First-principles data

AM05 predicts that B3N2P (space group I-4m2, tetragonal) has an incompressibility of 275 GPa.

DFT-PBEsol gives InI (space group Cmcm, orthorhombic) an incompressibility of 21 GPa.

In experiments on unstrained ZnTe (F-43m), the bulk modulus is 50.9 GPa. DFT-PBEsol predicts that zinc-blende ZnTe ((111) plane strained biaxially by -0.5%) has an incompressibility of 54 GPa.

DFT-PBEsol predicts that TiV2B6 (space group R-3m, rhombohedral) has an incompressibility of 287 GPa.

DFT-PBEsol predicts that K7NaS4 (space group P-43m) has an incompressibility of 21 GPa.

DFT-r2SCAN predicts that Ti2OsIr (space group P4/mmm, tetragonal) has an incompressibility of 253 GPa.

DFT-r2SCAN predicts that PbPdF6 (space group R-3, rhombohedral) has an incompressibility of 56 GPa.

In the lab, SrTe (Fm-3m) shows a bulk modulus of 40 GPa (powder, high-pressure X-ray diffraction). DFT (LDA) gives rock-salt SrTe (space group Fm-3m) an incompressibility of 39 GPa.

DFT-PBEsol predicts that NiAgAl (space group I4mm, tetragonal) has an incompressibility of 143 GPa.

DFT (LDA) gives Li4Zn4PN3 (space group P-43m) an incompressibility of 115 GPa.

r2SCAN+rVV10 gives AcCuO2 (space group R-3m, rhombohedral) an incompressibility of 101 GPa.

Experimentally, SnS2 (P-3m1) at ambient pressure has a bulk modulus of 27.9 GPa. PBE+D3(BJ) gives 2H-SnS2 (P = 1.5 GPa) an incompressibility of 49 GPa.